Calculated properties

1. triclinic RbH3P2O6 in P-1, triclinic: r2SCAN meta-GGA electron effective mass 2.50 m₀
2. cubic Ba2MnTeO6 in Fm-3m, cubic: r2SCAN meta-GGA antiferromagnetic-to-paramagnetic transition temperature 40 K, magnetic transition temperature (MFA) 93 K, paramagnetic Curie–Weiss temperature -235 K, spin wave (SW) bandwidth WSW 18 meV, maximum magnon velocity 11 km s⁻¹, magnon velocity (minimum) 3.0 km s⁻¹; vs experimental value: Néel temperature = 20 K, Curie-Weiss temperature = -168 K (from the magnetic susceptibility, on a powder)
3. gallium arsenide (110)/silver indium oxide (01-12) interface: r²SCAN+rVV10 work of separation per unit area 0.84 J/m2, minimum interfacial distance 1.90 Å, dipole potential step across the interface 0.44 eV
4. RbTaH2Cl8 in P-1: r²SCAN+rVV10 electron effective mass along a direction 8° from [100] 2.7 m₀, electron effective mass at 19° from c* 4.7 m₀, electron effective mass at 3° from the normal to the ac plane 21 m₀
5. rhombohedral calcium tetrafluoroborate in R-3, rhombohedral: r²SCAN+rVV10 B quadrupolar coupling constant CQ (absolute value) 0.213 MHz, highest NQR transition frequency for B 0.107 MHz
6. trigonal MgHgTe2 in P3m1, trigonal, point defect Li(Mg), 1 out of 9: r2SCAN meta-GGA substitution energy E_sub 0.82 eV
7. layered perovskite strontium pyroniobate in Cmc21, orthorhombic: vdW-DF calculated Eg 2.71 eV; vs experimental value: band gap = 4.0 eV (layered perovskite)
8. tetragonal Ag2AlBS4 in I-4, tetragonal, point defect Ga(B), 1 out of 5: HSE06 hybrid DFT calculated largest Eg near the Fermi energy 3.106 eV, calculated gap between the highest occupied and lowest unoccupied levels 3.106 eV